Computed values

With dielectric-dependent PBE0, we obtain for amorphous TiO2 on 4H-SiC (remark: a learned potential made the glass) a theoretical insulator gap of 4.66 eV. Calculations on tetragonal MgZn4S5 (I-4, #82) with r2SCAN+rVV10 yield a density of 3.71 g/cm³, an energy above competing phases of 20 meV/atom and a cohesive energy of 3.49 eV/atom. Calculations on β-Na2U2O7 with r2SCAN shifted to the HSE06 gap with spin–orbit coupling yield an onset of direct absorption at 1 per μm of 3.51 eV, a theoretical onset above band gap of 0.39 eV, an onset of direct absorption at 10 per μm of 4.25 eV, a direct absorption at 589 nm of 0.00 per μm and an efficiency of an ideal solar cell 0.5 μm thick by direct absorption of 1.2 %. Calculations on a (11-20)-oriented trigonal Ca7Mg4NiO12 surface (P3m1, #156) with r²SCAN yield a surface energy of 1.14 J/m2. Calculations on hexagonal Hf5Sn3O (P63/mcm, #193) with r²SCAN yield a mean interband ε2 from 800 to 2500 nm of 27. Calculations on rhombohedral Te (R-3, #148) with HSE06 with spin–orbit coupling yield a undoped Seebeck coefficient (a, 600 K) of 47 μV/K, a undoped Seebeck coefficient (a, 900 K) of 65 μV/K, a undoped Seebeck coefficient (c, 600 K) of -79 μV/K and a undoped Seebeck coefficient (c, 900 K) of -79 μV/K. Calculations on LaZnGa2AlP4O (P3m1) with GGA-PBEsol yield a volume of 19.5 Å³/atom. With r²SCAN, we obtain for monoclinic LaCuSnS3 (P21/m, #11) an electron density of states mass of 1.0 m_e, an effective density of conduction states at 300 K of 2.6e+19 per cm³, a distance to the next conduction band of 0.46 eV, a hole mass of 0.94 m_e, a hole density of states mass of 2.0 m_e and an effective density of valence states at 300 K of 7.3e+19 per cm³. Calculations on orthorhombic La2Cu4Zn5 (Fmmm, #69) with r²SCAN yield a reflectance (450 nm) of 53 %, a reflectance (550 nm) of 56 %, a reflectance (633 nm) of 59 % and a reflectance (650 nm) of 59 %. Calculations on amorphous germanium-arsenic-selenium-sulfur (20 at.% Ge, 19 at.% As, 37 at.% Se and 24 at.% S) with r2SCAN+rVV10 (remark: a learned potential made the glass) yield an electronic dielectric constant of 6.47 and a static dielectric constant of 10.3. With vdW-DF2, we obtain for tetragonal TaCoGe2 (P4/nmm, #129) (with the lattice vectors of HfCoGe2) a theoretical band gap of 0.00 eV. With r²SCAN, we obtain for monoclinic B4TeO8 (C2/c, #15) (T = 300 K) a frequency below which heat is carried in 100 nm grains (50%) of 176 cm-1 and a frequency below which heat is carried in 100 nm grains (90%) of 433 cm-1. Calculations on amorphous indium-arsenic-sulfur (15 at.% In, 27 at.% As and 58 at.% S) with r2SCAN+rVV10 (remark: a learned potential made the glass) yield a mean Born charge (As) of 1.87 e, a mean Born charge (In) of 3.22 e and a mean Born charge (S) of -1.71 e. With r²SCAN, we obtain for VCuZn6 (Amm2) an energy of formation of -0.03 eV/atom. Calculations on monoclinic Sc4NCl5 (C2/m, #12) with r²SCAN yield an energy of formation of -2.12 eV/atom. Calculations on melilite-type Pr2Be2GeO7 with r²SCAN yield a volume of 11.9 Å³/atom. In the lab, Pr2Be2GeO7 (P-421m) shows a volume of 11.87 Å³/atom (diffraction). With r²SCAN, we obtain for monoclinic InSnBr3 (C2/m, #12) a hole mass (harmonic mean over directions) of 0.600 m_e and a highest zone-centre vibration of the computed cell of 178.0 cm⁻¹. With r²SCAN, we obtain for monoclinic La8Rh2Ir3 (C2/m, #12) a states at Fermi level with spin-orbit coupling of 0.62 per eV per atom and a cohesive energy with spin-orbit coupling of 5.32 eV/atom. With HSE, we obtain for LuTa3O9 (Pnma) a theoretical smallest direct gap of 4.282 eV. With r²SCAN, we obtain for orthorhombic Nb3Mo3B4 (Amm2, #38) a theoretical band gap of 0.00 eV. Calculations on monoclinic AuAs4 (P21/c, #14) with r²SCAN yield a volume of 22.6 Å³/atom. With r2SCAN+rVV10, we obtain for orthorhombic CsCeAuSe3 (Cmcm, #63) a field gradient Vzz (Cs) of 5.76 ×10²¹ V/m², a field gradient's asymmetry (Cs) of 0.49, a quadrupole coupling size (Cs) of 0.477 MHz and a highest NQR line (Cs) of 0.100 MHz. With r2SCAN+rVV10 shifted to the HSE06 gap, we obtain for monoclinic CsCdAsS3 (P21/c, #14) an onset of direct absorption at 1 per μm of 3.63 eV, a theoretical onset above band gap of 0.10 eV, an onset of direct absorption at 10 per μm of 3.73 eV, a direct absorption at 589 nm of 0.00 per μm and an efficiency of an ideal solar cell 0.5 μm thick by direct absorption of 0.7 %. With r2SCAN+rVV10, we obtain for monoclinic KAgBiCl5 (C2/c, #15) a mean Bader charge (K) of 0.88 e, a mean Bader charge (Ag) of 0.60 e, a mean Bader charge (Bi) of 1.76 e and a mean Bader charge (Cl) of -0.65 e.